Task: estimate the HSEsol result for diamond-cubic germanium in Fd-3m, No. 227.
Answer: TD 382 K
Experiment gives it a Debye temperature of 366 K (cubic, 300 K).

Task: estimate the B3LYP result for YNiSi3 in Cmmm.
Answer: TD 548 K
Measurements on it find a Debye temperature of 466 K (orthorhombic Cmmm, single crystal, calorimetric, thermal relaxation calorimetry).

Task: estimate the B3LYP result for trirutile nickel tantalate.
Answer: TD 498 K